Experimental results

compound	unit-cell volume (measured) [Å³]
NaMnC3N3 (R-3, hexagonal axes, 48 atoms per cell, 300 K, diffraction)	730.2
CaSO4 (C222, 36 atoms per cell, diffraction)	530.9
KRuO4 (I41/a, 24 atoms per cell, diffraction)	408.7
Ag2O (cubic, Cu2O type, Pn-3m, 6 atoms per cell)	105.6